Si$_3$Ge$_2$Sn (space group Imm2, orthorhombic) by PET-OMat-S (machine-learned potential) → average volume per atom 23.8 Å3/atom
Ta$_3$CrAl$_2$C$_2$ (space group P3m1, trigonal), +3% biaxial strain in the (0001) plane by SevenNet-l3i5 (machine-learned potential) → average volume per atom 14.3 Å3/atom
Ba$_2$V$_{0.75}$Fe$_{0.25}$O$_4$ (space group P2$_1$/c, monoclinic), random alloy by r2SCAN+U → average volume per atom 17.4 Å3/atom
Ti$_2$Pt$_3$ (space group C2/m, monoclinic) by HSE06 → average volume per atom 15.2 Å3/atom
Cs$_4$Mn$_3$F$_{10}$ (space group I4/mmm, tetragonal) by r2SCAN+U → average volume per atom 17.7 Å3/atom
Ra$_2$ScCmO$_6$ (space group Fm$\bar{3}$m, cubic) by r²SCAN → average volume per atom 15.7 Å3/atom
SiSe2 (space group P6322) by PBEsol0 → average volume per atom 32.7 Å3/atom [experimental value: SiSe2 (Ibam): volume 28.25 Å³/atom (diffraction)]
Mg$_6$Ag$_{10}$In (space group P$\bar{3}$1m, trigonal) by r²SCAN → average volume per atom 18.4 Å3/atom
Te (space group R-3), at 1 GPa by HSE06 → average volume per atom 34.6 Å3/atom [experimental value: Te (P3121) at ambient pressure: volume 33.94 Å³/atom (diffraction)]
LiSrPuBr$_6$ (space group P$\bar{3}$1c, trigonal) by r2SCAN+rVV10 → average volume per atom 32.2 Å3/atom
YPb$_2$ (space group I4$_1$/amd, tetragonal) by r²SCAN → average volume per atom 28.4 Å3/atom [experimental value: YPb2 (Cmcm): volume 27.77 Å³/atom (diffraction)]
Li3PaO4 (space group I4/mmm) by r²SCAN → average volume per atom 10.7 Å3/atom
Cu2O3 (space group R-3c) by r2SCAN+U+rVV10 → average volume per atom 9.3 Å3/atom
Yb3InN2 (space group P63/mmc) by PBEsol → average volume per atom 18.7 Å3/atom
Cd3NbAu4 (space group P4/mmm) by HISS → average volume per atom 18.3 Å3/atom
Zn$_2$Hg$_2$STe$_3$ (space group R3m, rhombohedral) by Stillinger-Weber (force field) → average volume per atom 28.7 Å3/atom